Task: estimate the r2SCAN meta-GGA result for Sc5Rh4Si10 [P4/mbm].
Answer: main component Vzz of the EFG tensor at Rh -3.45 ×10²¹ V/m² and Rh quadrupolar asymmetry parameter ηQ 0.26

Task: estimate the HSE06 hybrid DFT result for intermetallic In2Al [C2/m].
Answer: formation enthalpy 0.13 eV per atom

Task: estimate the HSE06 hybrid DFT result for F on Se's site in AgIn2PSe2 [I-4m2].
Answer: E(+1/0) - E_VBM 0.85 eV and E_CBM - E(+1/0) 0.01 eV

Task: estimate the r2SCAN meta-GGA result for intermetallic LaCoAl [C2/m].
Answer: real part of the dielectric constant at a wavelength of 633 nm 4.3 and ε″(633 nm) 19

Task: estimate the r2SCAN meta-GGA result for Ti12AuGa3 [Pmmm].
Answer: density of electronic states at εF 0.65 per eV per atom

Q: What does HSE06 hybrid DFT give for RhTi3V4S14 [P3]?
A: The theoretical bandgap energy is 0.70 eV.

Task: estimate the r2SCAN meta-GGA result for CaAgScSe3 (calcium silver scandium selenide) [P2_1/m].
Answer: mean atomic volume 23.0 A^3/atom

Task: estimate the r2SCAN meta-GGA result for the (110) face of KZnScS3 (potassium zinc scandium sulfide) [Cmcm].
Answer: surface formation energy 0.51 J/m²

Q: What does LAK give for FeCr2O4 [Fd-3m]?
A: The mean atomic volume is 10.8 A^3/atom.
Measurements on it find a volume of 10.50 Å³/atom (diffraction).

Task: estimate the PBEsol with spin–orbit coupling result for intermetallic YPtSn [P-62m].
Answer: dimensionless electron–phonon coupling (EPC) strength λ 0.20, percentage of the electron-phonon coupling constant λ from the three lowest branches 39 %, Tc 0.00 K, superconducting Tc from anisotropic theory 0.00 K, phonon-enhanced Sommerfeld coefficient 2.6 mJ/(K² mol of formula units) and N_↑(EF) + N_↓(EF) 0.31 per eV per atom

Q: What does r2SCAN+rVV10 give for aluminum monotelluride (AlTe) [P6_3/mmc]?
A: The conduction-band effective mass is 0.44 m₀.

Task: estimate the r2SCAN with HSE06 band edges result for Sr_i in SrTiN2 (strontium titanium nitride) [P4/nmm] (at the allowed chemical potentials that minimize its formation energy) (remark: further charges may be stable).
Answer: charge-state +1 formation energy (EF at the VB maximum) 2.10 eV and charge-state 0 formation energy (EF at the VB maximum) 4.04 eV

Q: What does r2SCAN meta-GGA give for CuPtPS2 [Cmc21]?
A: The C44 is 35.8 GPa, the C55 is 55.2 GPa and the C66 is 58.8 GPa.

Q: What does r2SCAN meta-GGA give for intermetallic Ti2CuAl [P4/mmm]?
A: The density of electronic states at εF is 0.53 per eV per atom.

Q: What does r2SCAN meta-GGA give for La2Ac4O6Te3 [Fmmm]?
A: The ion-clamped dielectric constant (r²SCAN) is 5.81.

Q: What does a dielectric-dependent hybrid with spin–orbit coupling give for the β-Al0.25In0.25Ga1.5O3–β-AlIn0.25Ga0.75O3 heterointerface, (010) orientation, at the in-plane lattice constant of β-Ga2O3?
A: The CBO (β-AlIn0.25Ga0.75O3 − β-Al0.25In0.25Ga1.5O3) is 0.622 eV, the theoretical bandgap of β-Al0.25In0.25Ga1.5O3 is 5.02 eV and the theoretical bandgap of β-AlIn0.25Ga0.75O3 is 5.73 eV.